Simulation summary

1. iridium (Ir): r2SCAN meta-GGA S_vib(50 K) 2.5 J/(mol K), S_vib(100 K) 11.3 J/(mol K), S_vib(200 K) 25.5 J/(mol K), S_vib(298 K) 34.9 J/(mol K), S_vib(600 K) 51.9 J/(mol K), S_vib(1000 K) 64.6 J/(mol K); vs experiment: standard entropy = 35.5 J/(mol K) (298.15 K, evaluated compilation)
2. ordered Hf0.5Ti0.5Ag in P4mm: PBEsol+DMFT Sommerfeld coefficient 3.052 mJ/(mol K²)